- Au$_{3}$Pd$_{4}$ [#12]: r²SCAN convex hull distance ΔE$_{hull}$ 99 meV/atom, atomisation energy per atom 3.81 eV/atom, density of states at the Fermi energy 0.77 per eV per atom, band value of the electronic specific heat coefficient 12.67 mJ/(mol K²), theoretical density 14.72 g/cc, formation energy E$_{f}$ calculated with spin–orbit coupling (SOC) -0.006 eV/atom
- Al$_{3}$Rh$_{4}$Ti [#123]: PBEsol+DMFT linear specific heat coefficient γ 11.272 mJ/(mol K²)
- Pd$_{2}$GdO$_{4}$ [#88]: r²SCAN convex hull distance ΔE$_{hull}$ 0.0 meV/atom, atomisation energy per atom 5.13 eV/atom, density of states at the Fermi energy 0.46 per eV per atom, band value of the electronic specific heat coefficient 7.49 mJ/(mol K²), theoretical density 8.53 g/cc
- GaRuCrHf [#216]: r²SCAN convex hull distance ΔE$_{hull}$ 41 meV/atom, atomisation energy per atom 5.23 eV/atom, density of states at the Fermi energy 0.02 per eV per atom, band value of the electronic specific heat coefficient 0.20 mJ/(mol K²), theoretical density 10.85 g/cc, formation energy E$_{f}$ calculated with spin–orbit coupling (SOC) -0.485 eV/atom
- CuNi$_{2}$Fe$_{2}$ [#12]: r²SCAN convex hull distance ΔE$_{hull}$ 85 meV/atom, atomisation energy per atom 4.50 eV/atom, density of states at the Fermi energy 0.60 per eV per atom, band value of the electronic specific heat coefficient 7.10 mJ/(mol K²), theoretical density 8.61 g/cc
- CaO2 [Immm]: r²SCAN vib. entropy (50 K) 2.1 J/(mol K), vib. entropy (100 K) 12.3 J/(mol K), vib. entropy (200 K) 39.3 J/(mol K), vib. entropy (298 K) 61.5 J/(mol K), vib. entropy (600 K) 107.4 J/(mol K), vib. entropy (1000 K) 144.0 J/(mol K)
- rutile RuO$_{2}$: PBEsol+DMFT linear specific heat coefficient γ 13.557 mJ/(mol K²); vs observed: Sommerfeld coefficient = 5.13 mJ/(mol K²) (from 1.1 to 10 K, from the heat capacity, on a single crystal)
- ZnRhIrSi [#216]: PBEsol+DMFT linear specific heat coefficient γ 4.428 mJ/(mol K²)
- ZrAlCuS$_{4}$ [#74]: r²SCAN vib. entropy (50 K) 17.5 J/(mol K), vib. entropy (100 K) 58.1 J/(mol K), vib. entropy (200 K) 137.2 J/(mol K), vib. entropy (298 K) 196.7 J/(mol K), vib. entropy (600 K) 311.5 J/(mol K), vib. entropy (1000 K) 399.0 J/(mol K)
- Ti$_{2}$CO(110) surface [#141], 6.0 Å thick layer: PBEsol+DMFT linear specific heat coefficient γ 7.464 mJ/(mol K²)
- Zn$_{3}$Ir [#139]: r²SCAN convex hull distance ΔE$_{hull}$ 10 meV/atom, atomisation energy per atom 3.15 eV/atom, density of states at the Fermi energy 0.31 per eV per atom, band value of the electronic specific heat coefficient 2.92 mJ/(mol K²), theoretical density 11.88 g/cc, formation energy E$_{f}$ calculated with spin–orbit coupling (SOC) -0.254 eV/atom
- Ga$_{3}$ZnHf$_{4}$ [#25]: r²SCAN convex hull distance ΔE$_{hull}$ 26 meV/atom, atomisation energy per atom 4.93 eV/atom, density of states at the Fermi energy 0.53 per eV per atom, band value of the electronic specific heat coefficient 10.00 mJ/(mol K²), theoretical density 11.13 g/cc, formation energy E$_{f}$ calculated with spin–orbit coupling (SOC) -0.496 eV/atom